Computed values

| formula | space group | experiment | method | result |
|---|---|---|---|---|
| NiAs-type manganese monoarsenide | - | MnAs (Pnma): volume = 16.73 Å³/atom (diffraction) | DFT-PBE | mean atomic volume 15.9 Å³/atom |
| YPd2Sn | Fm-3m | - | optB88-vdW | compression modulus 106 GPa |